First-principles data

tetragonal PF$_5$ (I4/m, no. 87) was studied in HSE, where its calculated energy gap equals 8.98 eV.
triclinic RbTlCuBr$_6$ (P1, no. 1) was studied in HSE, where its calculated E$_g$ (direct) equals 2.03 eV and its calculated fundamental gap including spin–orbit effects equals 2.01 eV.
Within r²SCAN, tetragonal YNi$_2$GaSi (P4/nmm, no. 129) is found to have an unscreened Drude ħω_p of 4.86 eV, a minimum unscreened ħω_p over polarizations of 3.86 eV, a lowest plasmon energy of 16.50 eV, a −ε$_1$/ε$_2$ at 633 nm of 0.27, an absorptance averaged over the solar spectrum in the opaque limit of 38 % and a luminous transmittance T$_{lum}$ for a 10 nm thin film of 35 %.
tetragonal AcMn$_2$PaO$_8$ (I$\bar{4}$, no. 82) was studied in r²SCAN+U, where its magnetic moment equals 0.00 μB per atom.
Within PBE0, B on Si's site next to O on N's site in β-Si3N4 (P63/m) (remark: the host may rearrange around O_N(-1)) is found to have a binding energy (energy cost of separating the pair) for B$_{Si}$ (q = -1) + O$_{N}$ (q = -1) -> (B$_{Si}$-O$_{N}$) (q = -2) of -0.36 eV.
Within r²SCAN+rVV10 with HSE06 band edges, I4/mmm HfH2(101) on P63mc ZnO(11-20) (remark: this method failed a lab check: a barrier's change between two metals on one substrate) is found to have a Schottky barrier height for electrons of -0.02 eV and a Schottky barrier height for holes of 2.54 eV.
the junction between AlGaAs (Al content 56.25%) and AlAsP (P content 18.75%) on a (001) GaAs substrate was studied in HSE06 with spin–orbit coupling, where its conduction band offset of AlAs$_{0.8125}$P$_{0.1875}$ with respect to Al$_{0.5625}$Ga$_{0.4375}$As equals -0.325 eV, its valence band offset of Al$_{0.5625}$Ga$_{0.4375}$As with respect to AlAs$_{0.8125}$P$_{0.1875}$ equals 0.329 eV, its calculated energy gap of Al$_{0.5625}$Ga$_{0.4375}$As equals 1.956 eV and its calculated energy gap of AlAs$_{0.8125}$P$_{0.1875}$ equals 1.959 eV.
Within PBEsol+SOC, cubic CsKMoBr$_6$ (F$\bar{4}$3m, no. 216) is found to have a mean density of states in a window of roughly ±0.2 eV centred on E$_F$ of 0.581 states/eV per atom, a largest local spin magnetic moment μ$_{spin}$ of 1.632 Bohr magnetons and a magnitude of the largest atomic orbital magnetic moment of 0.135 Bohr magnetons.
Within r²SCAN, monoclinic Sr$_8$Ag$_2$In (C2/m, no. 12) is found to have a Sr 4d PDOS at E$_F$ (states/eV/Sr atom) of 0.64, an Ag 4d PDOS at E$_F$ (states/eV/Ag atom) of 0.020, an In 5s PDOS at E$_F$ (states/eV/In atom) of 0.019 and an In 5p PDOS at E$_F$ (states/eV/In atom) of 0.85.
Within r²SCAN, triclinic CaMgMo$_6$Se$_8$ (P$\bar{1}$, no. 2) is found to have a formation enthalpy of -0.88 eV per atom.
Within r²SCAN, ScRuIr2B (P4/mmm) is found to have a colour parameter L* of 75, a color coordinate a* of -2, a CIE 1976 b* coordinate of -6 and a C*$_{ab}$ of 6.
tetragonal HfMn$_3$Co$_4$ (P4/mmm, no. 123) was studied in GGA-PBEsol, where its phonon-limited electrical resistivity at 300 K in the lowest-resistivity direction equals 13.18 uOhm cm, its average transport spin polarization P (phonon scattering only) equals -52 %, its absolute value of the average spin polarisation of the phonon-limited current equals 52 % and its maximum spin polarization of the phonon-limited current over all directions equals 58 %.
Within r²SCAN, hexagonal Zr$_5$ZnSi$_3$ (P6$_3$/mcm, no. 193) is found to have a 4d-projected electron count per Zr site in the occupied bands of 3.3, an E$_F$-referenced center of mass of the occupied Zr 4d partial DOS of -1.88 eV, a 3d-projected electron count per Zn site in the occupied bands of 9.9, an E$_F$-referenced center of mass of the occupied Zn 3d partial DOS of -7.61 eV, a 3p-projected electron count per Si site in the occupied bands of 3.0 and an E$_F$-referenced center of mass of the occupied Si 3p partial DOS of -2.65 eV.
monoclinic La$_5$Ir$_2$Zn$_5$ (C2/m, no. 12) was studied in r²SCAN (remark: metallic, and in good metals electrons carry most of the heat), where its Pugh ratio (K/G) equals 5.03, its longitudinal sound velocity v$_L$ equals 3.01 km/s, its shear sound velocity equals 1.19 km/s, its average sound velocity equals 1.35 km/s, its T$_D$ equals 138 K and its κ$_L$,min equals 0.35 W/m-K.
HfZrGe4 (Amm2) was studied in r²SCAN, where its formation enthalpy equals -0.55 eV per atom.
monoclinic VSi$_2$I$_6$ (C2/m, no. 12) was studied in rVV10, where its volume per atom equals 34.1 Å³ per atom.
Within r²SCAN, monoclinic BeAt$_2$O$_6$ (P2$_1$, no. 4) is found to have a beryllium electric field gradient (V$_{zz}$) of 0.35 ×10²¹ V/m², a quadrupole asymmetry parameter for beryllium of 0.29, a magnitude of C$_Q$(Be) of 0.443 MHz and a highest-frequency Be NQR line of 0.225 MHz.
Within r²SCAN, tetragonal Am$_4$CmN$_5$ (I4/m, no. 87) is found to have a formation enthalpy of -1.35 eV per atom.
Within r²SCAN, the monoclinic K$_3$NaAg$_4$(NO$_3$)$_4$F$_4$ (031) surface (Pm, no. 6) (remark: may be polar) is found to have an E$_{surf}$ of 0.25 J m⁻².
Within HSE, orthorhombic BaSrNi$_2$Zn$_2$Ge$_4$ (C222, no. 21) (at 12 GPa) is found to have a volume per atom of 17.2 Å³ per atom.
monoclinic Mg$_2$Hg$_2$TeSe$_3$ (Pm, no. 6) was studied in GLLB-SC, where its effective mass of electrons equals 0.13 m0.
Within PBEsol, with HSE06's band energies, defect chalcopyrite CdAl$_2$Te$_4$ is found to have an acoustic phonon contribution to electron resistivity (to the nearest 5%) of 5 %, an electron momentum relaxation time of 57 fs, an electron mobility μ$_e$ along the most favorable axis, from full electron–phonon matrix elements of 520 cm² V⁻¹ s⁻¹, an n-type Seebeck coefficient magnitude predicted by that model for 10¹⁸ carriers/cm³ of 280 μV K⁻¹, an electron density-of-states effective mass (HSE06) of 0.24 m0 and a basal-plane electron mobility (tetragonal, trigonal or hexagonal crystal) of 520 cm² V⁻¹ s⁻¹.
Within r²SCAN+SOC, P at the O position (P$_{O}$) (site 2 of 4) in monoclinic CaYO$_4$ (Cm, no. 8) (6.25% P) is found to have a mean density of states in a window of roughly ±0.4 eV centred on E$_F$ of 0.485 states/eV per atom.
the monoclinic PdGeO$_4$ (11$\bar{1}$) surface (P2$_1$/c, no. 14) was studied in r²SCAN, where its surface ionization energy equals 7.76 eV.
Within r²SCAN+rVV10, a VS$_2$ contact to single-layer PdSe$_2$ is found to have an unrelaxed separation energy per unit area of 0.291 J m⁻², an interlayer distance of 3.113 Å, a contact work function of 5.667 eV and a sheet-induced vacuum level shift of -0.294 eV.
stannite-type Cu$_2$ZnGeSe$_4$ (+2% uniaxial strain along [110]) was studied in r²SCAN, where its mean transverse normal strain equals -0.598 %.
Within r²SCAN, orthorhombic ZnSe$_2$O$_5$ (Pbcn, no. 60) is found to have an elastic compliance S$_{11}$ at 0 K of 12.9 1/TPa, an elastic compliance S$_{22}$ at 0 K of 11.8 1/TPa, an elastic compliance S$_{33}$ at 0 K of 20.1 1/TPa, an elastic compliance S$_{12}$ at 0 K of -2.32 1/TPa, an elastic compliance S$_{13}$ at 0 K of -6.30 1/TPa and an elastic compliance S$_{23}$ at 0 K of -6.29 1/TPa.
α-Sn was studied in rVV10, where its stiffness matrix element C33 equals 52.2 GPa, its stiffness matrix element C44 equals 23.3 GPa and its stiffness matrix element C66 equals 23.3 GPa. When it is measured, the C44 is 36.2 GPa (inelastic neutron scattering).
orthorhombic MgVO$_3$ (Cmcm, no. 63) was studied in r²SCAN+U, where its square root of the per-axis mean-square displacement (MSD) of Mg at 298 K equals 0.079 Å, its square root of the per-axis mean-square displacement (MSD) of V at 298 K equals 0.071 Å and its square root of the per-axis mean-square displacement (MSD) of O at 298 K equals 0.102 Å.
Within r²SCAN, hexagonal Sr$_2$NiAuP$_2$ (P$\bar{6}$m2, no. 187) is found to have a N(E$_F$) of 0.28 per eV per atom.
Within vdW-DF-cx, cubic Zn$_4$P (Pm$\bar{3}$m, no. 221) is found to have a mean density of states in a window of roughly ±0.2 eV centred on E$_F$ of 0.365 states/eV per atom, a stiffness matrix element C11 of 130.6 GPa, a stiffness matrix element C12 of 10.38 GPa and a stiffness matrix element C44 of -6.05 GPa.
Within r²SCAN, cubic Tl$_3$TaS$_4$ (I$\bar{4}$3m, no. 217) is found to have a formation enthalpy of -0.82 eV per atom.